Simulation summary

tetragonal RhMnTa<sub>2</sub> (No. 123) was studied in r²SCAN, where its site moments (Ta) equals -0.18 μB, its site moments (Mn) equals 3.28 μB and its site moments (Rh) equals -0.10 μB. Within r²SCAN, monoclinic IrK<sub>3</sub>F<sub>7</sub> (No. 8) is found to have a site moments (Ir) of 0.51 μB. Tl3WF6 (C2/m) was studied in r²SCAN+U, where its site moments (W) equals 1.50 μB. triclinic C<sub>14</sub>H<sub>30</sub>CuN<sub>8</sub>O<sub>2</sub>S<sub>2</sub> (No. 2) was studied in r²SCAN+rVV10, where its site moments (Cu) equals 0.59 μB. cubic CrK<sub>3</sub>F<sub>6</sub> (No. 225) was studied in r²SCAN+U, where its site moments (Cr) equals 2.40 μB. Within r²SCAN+rVV10, TlUTe2Br (P21/m) is found to have a site moments (U) of 2.01 μB and a site moments (Br) of -0.04 μB. Within r²SCAN, La4ZnIn (C2/m) is found to have a site moments (Zn) of -0.09 μB and a site moments (In) of -0.04 μB. orthorhombic PtCo (No. 63) was studied in r²SCAN, where its site moments (Co) equals 2.21 μB and its site moments (Pt) equals 0.42 μB. As measured, PtCo (CuAuI type, P4/mmm) has an ordered moment of 1.6 μB (for Co, ordered). As measured, PtCo (P4/mmm) has an ordered moment of 0.3 μB (for Pt).